Simulation summary

(110) PtV<sub>3</sub>N surface [C2/m], 10.6 Å film | PBEsol | electron work function: 3.88 eV
(100) NiHfSi<sub>2</sub> surface [P4/nmm], 3.7 Å film | r2SCAN+rVV10 | electron work function: 4.61 eV
Ru [R-3m], (0001) surface, 4.3 Å film | OFR2 | electron work function: 5.01 eV [observed: Ru (P63/mmc): work function = 5.4 eV ((0001) face)]
MnCr₂Mo₃B₄ [Amm2, no. 38], (010) facet, B termination above MoMnB₂ | r2SCAN | electron work function: 5.16 eV
MgIrP [P21/c], (001) surface, ending in P over Mg | r2SCAN | electron work function: 4.68 eV
(0001) Ag<sub>2</sub>Ba surface [P6/mmm], outermost layer a half-occupied layer of Ba, subsurface 2 Ag | r2SCAN | electron work function: 1.97 eV
(110) Nb<sub>3</sub>As surface [P4<sub>2</sub>/n], outermost layer Nb, subsurface Nb and Nb | r2SCAN | electron work function: 3.42 eV
HfTiBi [Pnma], (100) surface, 10.9 Å film | r2SCAN+SOC | electron work function: 3.09 eV
(041) BeCo<sub>5</sub>Fe<sub>2</sub> surface [Pbam] | r2SCAN | electron work function: 4.94 eV
(001) In<sub>3</sub>Au<sub>3</sub>Nd surface [Pmmn] | r2SCAN | electron work function: 4.41 eV
SrMnPdAs2 [I-4m2], (100) surface, 8.3 Å film | optB86b-vdW | electron work function: 4.13 eV
(001) CdNaAs surface [Pnma], 12.0 Å film | SG4 | electron work function: 3.06 eV